Calculations on electrons in the conduction band of MgAl2Si2 (space group P-3m1) with r²SCAN + SOC (remark: The undoped crystal's own electrons and holes change the coefficient by 10 μV/K or more up to 10²⁰ per cm³ at 300 K, up to 10²¹ at 600 K and up to 10²¹ at 900 K, and the second set's often at heavier doping and lower temperature too. Those values hang on the overlap, and on giving electrons and holes the same relaxation time. r2SCAN can close a real gap. HSE06 gives these bands no gap) yield a Seebeck coefficient (1e+18 cm⁻³ doping, 900 K) of -39 uV/K, a Seebeck coefficient (1e+19 cm⁻³ doping, 900 K) of -40 uV/K, a Seebeck coefficient (1e+20 cm⁻³ doping, 900 K) of -44 uV/K and a Seebeck coefficient (1e+21 cm⁻³ doping, 900 K) of -70 uV/K.
With r2SCAN, we obtain for CaPdIn2 (space group Cmcm) (remark: without LO-TO splitting) a highest phonon wavenumber at q = 0 (without LO–TO splitting) of 191 cm^-1.
With vdW-DF-cx, we obtain for Sb2Te5 (space group R-3m) a calculated density of 6.87 g/cm3, a ΔE vs. competing phases of 83 meV/atom and a total density of states (TDOS) at E_F of 0.70 per eV per atom.
Calculations on Fe4SnAs12 (space group Im-3) with r2SCAN yield a highest NQR transition frequency for As of 63.0 MHz.
Calculations on Ag2ZnSiSe3S (space group Pmn21) with r2SCAN (remark: doubtful) yield a hole effective mass (harmonic mean over directions) of 0.739 m_e.
Calculations on Mg migration by the interstitial mechanism in Mg5TeSe4 (space group I-4m2) (charge: 2, path: the easiest) with r²SCAN+rVV10 on a learned potential's paths yield an activation barrier for hopping of 0.23 eV.
With r2SCAN, we obtain for CsPbI3 (space group Cmcm) (biaxially strained by +1.6% in the (001) plane) a volume of 48 Å3/atom. In the lab, unstrained CsPbI3 (Pnma) shows a volume of 47.46 Å³/atom (295 K, diffraction).
Calculations on RuRh2Ga4 (space group I4/mmm) with r2SCAN yield a reflectance at 450 nm of 54 %, a reflectance at 550 nm of 55 %, a reflectance at 633 nm of 54 % and a reflectance at 650 nm of 54 %.
With r2SCAN, we obtain for ZnInAlS4 (space group I-4) a volume of 23 Å3/atom.
Calculations on CdAlSbTe (space group R3m) with an optimally tuned hybrid (PBE-based) yield a tuned short-range exact-exchange mixing parameter of 28.8 % and a WF spread Ω for the orbital used to tune the hybrid of 4.02 Å².
Calculations on B on C's site in Al6C3N2 (space group R-3m) (site 3a at 0 0 0) with r²SCAN with HSE06 band edges (remark: Its formation energy is below zero at every Fermi level, so either the crystal takes up this defect in bulk, or a competing phase that would limit it isn't listed) yield a (0/−) thermodynamic transition level above the valence band edge of 0.16 eV and a (0/−) thermodynamic transition level below the conduction band edge of 0.25 eV.
With GW (G₀W₀@PBE), we obtain for GaAl6Sb7 (space group R3m) a calculated smallest direct gap of 1.361 eV.